Calculated properties

Calculations on C$_8$H$_{22}$I$_6$N$_2$Pb [P2$_1$/c, No. 14] with r²SCAN+rVV10 yield a convex hull distance ΔE$_{hull}$ of 59 meV atom⁻¹, a cohesion energy of 3.72 eV/atom, a calculated density of 3.29 g/cc and a formation energy with SOC of -0.260 eV/atom. With DFT-LDA, we obtain for NiSn$_3$ [P6$_3$/m, No. 176] a ΔH$_f$ of 0.05 eV/atom. With r2SCAN meta-GGA, we obtain for La$_4$IrCu$_3$ [Pmm2, No. 25] a resistivity–mean free path product along the worst axis of 26.5 ×10⁻¹⁶ Ω m² and a spin polarization of the current of -10 %. Calculations on SrMg$_2$SnGe [I4mm, No. 107] with vdW-DF2 (remark: doubtful: the average over energy may be far from the value at the Fermi level itself, and can even change the other way) yield an electronic DOS in a window of about ±0.4 eV centered on the Fermi energy of 0.336 states/eV per atom. Calculations on ScPt$_2$Cd [Fm-3m, No. 225] with r2SCAN meta-GGA yield a ΔH$_f$ of -0.90 eV/atom. With r2SCAN meta-GGA, we obtain for HfTi$_3$CN$_2$ [P1, No. 1] a ΔH$_f$ of -1.42 eV/atom. Calculations on CrFe$_3$Rh$_4$ [P4/mmm, No. 123] with r2SCAN meta-GGA yield a ΔH$_f$ of -0.18 eV/atom. With r2SCAN meta-GGA, we obtain for RhCu$_7$ [Fm-3m, No. 225] a reflectance at 450 nm of 64 %, a reflectance at 550 nm of 70 %, a reflectance at 633 nm of 71 % and a reflectance at 650 nm of 70 %. With r²SCAN with HSE06 band edges, we obtain for a F vacancy defect in SrSnF$_6$ [Fm-3m, No. 225] (at the allowed chemical potentials that minimize its formation energy) an E$_{form}$ at the VBM (q = +1) of -3.27 eV, an E$_{form}$ at the VBM (q = 0) of 1.90 eV and an E$_{form}$ at the VBM (q = -1) of 8.22 eV. With r²SCAN + SOC, we obtain for Y$_3$BiO$_6$ [Cmc2$_1$, No. 36] an intrinsic electrical conductivity in the a direction divided by the relaxation time at 900 K of 8.3e-05 ×10¹⁸ per Ω m s, an undoped electrical conductivity over relaxation time along the b axis at 900 K of 7.2e-05 ×10¹⁸ per Ω m s and a c-axis electrical conductivity per relaxation time σ/τ of the undoped material at 900 K of 8.2e-05 ×10¹⁸ per Ω m s. Calculations on Zn2Al [Cmmm] with HSE06 hybrid DFT yield a ΔH$_f$ of 0.04 eV/atom. With r²SCAN+U shifted to the HSE06 gap, we obtain for ScV$_2$O$_6$ [Cm, No. 8] a n$_b$(589 nm) of 2.25, a n (λ = 589 nm, E at 6° to c) of 2.28 and a refractive index (589 nm, nearly ⊥ bc plane) of 2.37. With DFT-LDA, we obtain for rock-salt lanthanum monoselenide [Fm-3m, No. 225] an average volume per atom of 26.7 A^3/atom. As measured, it has a volume of 27.60 Å³/atom (diffraction). Calculations on EuB$_2$H$_6$ [C2/m, No. 12] with r2SCAN meta-GGA yield a local magnetic moment on Eu of 6.76 μB. With r²SCAN+rVV10, we obtain for Sb(0001) on O-ended PdCoO2(0001) (delafossite structure) (remark: this method failed its lab check) a work of interfacial separation per unit area of 1.41 J/m^2, a work of adhesion (capped at twice the metal surface energy) of 0.60 J/m^2 and a wetting angle θ of 0 degrees. With HSE06 hybrid DFT, we obtain for CoFeSbO6 [P-31c] a maximum absolute local magnetic moment on Fe (atomic-sphere integration) of 4.11 μB and a maximum absolute local magnetic moment on Co (atomic-sphere integration) of 1.04 μB. Calculations on Sc$_4$Te$_3$Se [Cmmm, No. 65] with r2SCAN meta-GGA yield an unscreened free-electron (Drude) plasma energy of 2.88 eV, a lowest of the three principal unscreened plasma energies of 2.25 eV, a first (lowest) plasmon energy of 17.36 eV, a −Re(ε)/Im(ε) at a wavelength of 633 nm of 0.13, a solar absorptance α$_s$ (opaque) of 55 % and a visible transmittance T$_{vis}$ at a film thickness of 10 nm of 63 %. With HSE06 hybrid DFT, we obtain for Sc$_2$In$_3$AlN$_6$ [P3m1, No. 156] a calculated E$_{gap}$ of 2.14 eV. Calculations on RuO4 [C2/c] (at 2 GPa) with SCAN (remark: doubtful) yield an orientationally averaged effective hole mass (harmonic average) of 4.542 m0. Calculations on cubic CoSi$_2$(111) on a cubic Cu$_3$NbSe$_4$(110) substrate with r²SCAN+rVV10 (remark: this method failed a lab check: work of separation) yield an interface separation energy of 0.97 J/m^2. Calculations on TiTaNbW [Cmm2, No. 35] with r2SCAN meta-GGA yield a net magnetization of 0.00 μB/atom. Calculations on N replacing O paired with C replacing Al in alpha-aluminum(III) oxide [R-3c, No. 167] with HSE06 hybrid DFT (remark: C_Al–N_O(-4) has rearranged away from the named sites; C_Al–N_O(-4) may not be converged; the host may rearrange around C_Al–N_O(-4)) yield a transition level ε(-3/-4) measured from the VBM of 7.30 eV and a transition level ε(-3/-4) measured down from the CBM of 0.80 eV. Calculations on Sc$_4$H$_{11}$F [Cm, No. 8] with DFT-LDA yield an electronic DOS in a window of about ±0.4 eV centered on the Fermi energy of 0.055 states/eV per atom. With DFT (PBEsol), we obtain for Cr$_4$CoGaS$_8$ [F-43m, No. 216] (remark: doubtful) an electronic DOS in a window of about ±0.4 eV centered on the Fermi energy of 0.474 states/eV per atom, a spin polarization around the Fermi energy of 50.76 % and a maximum atom-resolved spin moment of 2.658 μB.